DFT results

crystal; space group; case; measured; method; remark; result
Ba5Ti2N6; P-1; -; -; HSE06; -; "calculated least direct gap 2.49 eV; density 5.54 g/cm³; energy above competing phases -38 meV/atom"
cubic pyrochlore AgSbO3; -; structure relaxed at the r²SCAN level; optical gap 2.3 eV (at room temperature, by spectroscopic ellipsometry, on a polished pressed pellet); r2SCANh; -; calculated least direct gap 1.84 eV
AlAsTe; Pca21; -; -; HSE06; -; "calculated least direct gap 1.73 eV; calculated band gap with spin-orbit coupling 0.83 eV; calculated least direct gap with spin-orbit coupling 1.71 eV"
CoV3(PO4)4; P1; -; -; HSE06; -; calculated least direct gap 1.73 eV
Mg3Ga2Se6; R3; -; -; HSE06; -; calculated least direct gap 2.36 eV
C6H22Cl7N4Rh; C2/c; -; -; HSE06; -; "calculated least direct gap 3.61 eV; calculated band gap with spin-orbit coupling 3.53 eV"
InGeS3; C2/m; -; -; HSE06; -; "calculated least direct gap 1.71 eV; calculated band gap with spin-orbit coupling 1.41 eV"
C12H28Br12Cu6N4Pb; R-3; -; -; r2SCAN+rVV10; -; "calculated least direct gap 2.40 eV; calculated band gap with spin-orbit coupling 2.16 eV"
K2TiI2Cl4; I4/mmm; -; -; HSE06; -; "calculated least direct gap 2.47 eV; calculated band gap with spin-orbit coupling 2.28 eV; calculated least direct gap with spin-orbit coupling 2.28 eV"
PAt3O4; R3; -; -; r2SCAN+rVV10; -; calculated least direct gap 1.41 eV
Pr3Fe5O12; Ia-3d; -; -; r2SCAN+U; 4f levels left out; calculated least direct gap 2.32 eV
Rb3ReF8; P63mc; -; -; HSE06; -; calculated least direct gap 4.13 eV